In experiments on bulk BaMgBiF (LaOAgS-type (1111) tetragonal, P4/nmm), the band gap is 0.9 eV (powder, diffuse reflectance). HSE gives a (100)-oriented surface of BaMgBiF (space group P4/nmm) (9.3 Å slab) a calculated E_gap of 1.24 eV.
r²SCAN gives CsPuO2 (space group R-3m) a calculated E_gap of 0.00 eV.
HSE predicts that Ba2FeF6 (space group Cmce) has a calculated E_gap of 4.49 eV.
HSE gives Cu2MnSnTe2S2 (space group C2) a calculated E_gap of 0.97 eV.